In the gas phase, lutetium has an electron affinity of 23 kJ/mol as a free atom. The measured electron affinity of hafnium is 17 kJ/mol. For tantalum, the electron affinity is 32 kJ/mol. The electron affinity of tungsten is 79 kJ/mol. Tables give the electron affinity of rhenium as 5.8 kJ/mol. In the gas phase, osmium has an electron affinity of 104 kJ/mol as a free atom. What is the electron affinity of iridium? It is 151 kJ/mol. The measured electron affinity of platinum is 205 kJ/mol. The measured electron affinity of gold is 223 kJ/mol. Mercury has no positive electron affinity: its atomic anion is unbound.